[HSE06] hafnium tin fluoride HfSnF6 (P2/c): calculated band gap = 5.19 eV
[HSE06] C9H7N7 (Pc): calculated band gap = 4.29 eV
[HSE06] strontium magnesium silicide SrMgSi (P4/nmm): calculated band gap = 0.00 eV
[TASK] niobium selenide Nb5Se4 (I4/m): calculated band gap = 0.00 eV; vs measured: band gap = 0 eV (a metal, no gap)